DFT results

With r²SCAN+rVV10, we obtain for Cd₂GeSiAs₄ in #82 a density ρ of 5.34 g/cm³, an E_hull (compound itself excluded from the hull) of 0 meV/atom and a cohesive energy of 3.13 eV atom⁻¹.
Experimentally, CuSCN (Pbca) has a volume of 16.53 Å³/atom (diffraction). With DFT-r2SCAN, we obtain for 3R β-CuSCN in R3m a cell volume per atom of 17.0 Å3/atom.
With DFT-r2SCAN, we obtain for SmSbTe in I4/mmm a formation enthalpy of -1.32 eV atom⁻¹.
With r²SCAN+rVV10, we obtain for Tl₂PtF₆ in #164 a density ρ of 8.45 g/cm³, an E_hull (compound itself excluded from the hull) of -36 meV/atom and a cohesive energy of 3.67 eV atom⁻¹.
With DFT-r2SCAN, we obtain for La₂RuC in #166 a formation enthalpy of 0.17 eV atom⁻¹.
Calculations on HPO₃ in #57 with r²SCAN+D4 yield a magnetic moment per atom of 0.00 μ_B/atom.
Calculations on Tl₂ZnF₄ in #139 with DFT-r2SCAN yield a density ρ of 7.79 g/cm³, an E_hull (compound itself excluded from the hull) of -2 meV/atom and a cohesive energy of 3.53 eV atom⁻¹.
With DFT-PBEsol, we obtain for thortveitite-type indium pyrosilicate (-1.2% [100] uniaxial strain) a longest Si bond length in the first coordination shell of 1.647 Å and a mean ε_trans of 0.417 %.
With revPBE, we obtain for β-W-type Nb₃In a density of states within about 0.2 eV of the Fermi energy of 1.604 states/eV per atom.
Calculations on CsLuF₄ in #14 (gap: own, wavelength: 589, thickness: 500) with r²SCAN with independent particles and r²SCAN's gap, at long wavelengths yield a static refractive index in the independent-particle approximation of 1.52 and an independent-particle birefringence Δn in the long-wavelength limit of 0.016.
Calculations on fluorite-type PtGa2 in Fm-3m (+1.12% shear strain between [110] and [001]) with DFT-PBE yield a lowest q = 0 optical phonon frequency ν_opt (minus sign if imaginary) of 154.1 1/cm.
Calculations on FeCoPtNi in #47 with DFT-r2SCAN yield a density of states within about 0.2 eV of the Fermi energy of 0.573 states/eV per atom, a degree of spin polarisation around E_F of -48.40 % and a highest spin magnetic moment among all atomic sites of 3.305 μB.
With r²SCAN+U+rVV10, we obtain for Li₂MnBr₄ in #141 a magnetic moment per atom of 0.00 μ_B/atom.
As measured, InN (P63mc) at ambient pressure has an electron mobility of 3300 cm²/(V s) and an electron mobility of 3100 cm²/(V s) (300 K, Hall mobility, relatively pure samples). As measured, InN (wurtzite, P63mc) at ambient pressure has an electron mobility of 3200 cm²/(V s) and a hole mobility of 30 cm²/(V s) (300 K). With PBEsol on HSE06 bands + spin-orbit coupling, we obtain for wurtzite indium mononitride in #186 (at a pressure of 3 GPa) an isotropically averaged electron mobility μ_e at 300 K of 4131 cm²/Vs, a basal-plane component of the electron mobility tensor at 300 K of 4433 cm²/Vs, a μ_e along c at 300 K of 3528 cm²/Vs, an orientation-averaged mobility of holes at 300 K of 52.72 cm²/Vs, an in-plane (ab) hole mobility at 300 K of 59.04 cm²/Vs and a c-axis μ_p at 300 K of 40.08 cm²/Vs.
With DFT-r2SCAN, we obtain for ordered Cs₀.₅Rb₀.₅F in #59 a density ρ of 4.37 g/cm³, an E_hull (compound itself excluded from the hull) of 18 meV/atom and a cohesive energy of 3.64 eV atom⁻¹.
When Na2ZnBr4 (Pnma) is measured, the volume is 29.81 Å³/atom (diffraction). Calculations on Na2ZnBr4 in Pmn21 with r²SCAN+rVV10 yield a cell volume per atom of 28.7 Å3/atom.
With DFT-r2SCAN, we obtain for Ag₂GaAlTe₄ in #82 a magnetic moment per atom of 0.00 μ_B/atom.
With DFT-r2SCAN, we obtain for ε-copper(I) antimonide in #59 a magnetic moment per atom of 0.00 μ_B/atom.
With derived from a calculation of effective masses (r²SCAN on HSE06+D3's structure, without spin-orbit coupling), we obtain for NbSe₂Br₂ in #12 a limited DOS mass of electrons calculated with r2SCAN of 2.81 mₑ.
With DFT-r2SCAN, we obtain for CePt₅P in #123 a magnetic moment per atom of 0.04 μ_B/atom.
With DFT-PBEsol, we obtain for a (101̄0) slab of Ta₂NbN₃ in #190 (film 13.5 angstroms in thickness) an average nearest-neighbor distance of 2.042 Å, an extent of the slab's atomic coordinates along the surface normal of 12.45 Å and a minimum nearest-neighbour distance of 1.964 Å.
Calculations on Cr₆IrSi in #200 (spin-restricted) with DFT-r2SCAN yield a calculated band gap of 0.00 eV.
With DFT-r2SCAN, we obtain for Ca₃Cr₂O₅ in #71 a magnetic moment per atom of 0.00 μ_B/atom.
With DFT-PBEsol, we obtain for a slab model of the (101) surface of MnGa (~9 Å thick ({111} of the parent cubic lattice), outermost Ga replaced by Sn) a density of states within about 0.2 eV of the Fermi energy of 0.665 states/eV per atom, a degree of spin polarisation around E_F of -16.90 % and a highest spin magnetic moment among all atomic sites of 2.692 μB.
Calculations on a (001) slab of CrB-type scandium monosilicide (film 9.1 angstroms in thickness) with DFT-PBEsol yield an average nearest-neighbor distance of 2.560 Å, an extent of the slab's atomic coordinates along the surface normal of 7.532 Å and a minimum nearest-neighbour distance of 2.362 Å.
Experimentally, LaP (Fm-3m) has a volume of 27.18 Å³/atom (diffraction). With r²SCAN+rVV10, we obtain for rock-salt LaP in Fm-3m a cell volume per atom of 27.7 Å3/atom.
Calculations on a two-dimensional (2D) nanosheet of MoSTe (180°-twisted bilayer, Te-on-S stacking) with r²SCAN+D3(BJ) yield a bilayer binding energy of 0.302 J/m^2.
With DFT (LDA), we obtain for ReTc₃ in #221 a spin-fluctuation contribution μ_s to the electron-electron repulsion of 0.18.
With DFT-r2SCAN, we obtain for UNiAs₂ in #129 a cell volume per atom of 18.3 Å3/atom.
With PBEsol+U+V, we obtain for double perovskite LiBa₂OsO₆ (element: Os) an average Hubbard interaction ⟨U⟩ by the linear-response (LR) method of 4.76 eV, an average metal–ligand intersite Hubbard V from linear response of 1.21 eV and a d-orbital contribution to the valence band maximum from PBEsol+U+V of 30 %.
Calculations on Li7Pr2C in P2/m with r²SCAN+rVV10 yield a density ρ of 2.49 g/cm³, an E_hull (compound itself excluded from the hull) of 27 meV/atom and a density of states at the Fermi level of 0.50 per eV per atom.
Calculations on HfSiC2 in R3m (+2% uniaxial strain along [0001]) with DFT-PBEsol yield a C11 of 295.2 GPa, a C12 of 93.26 GPa, a C13 of 85.17 GPa, a C33 of 357.9 GPa and a C44 of -20.41 GPa.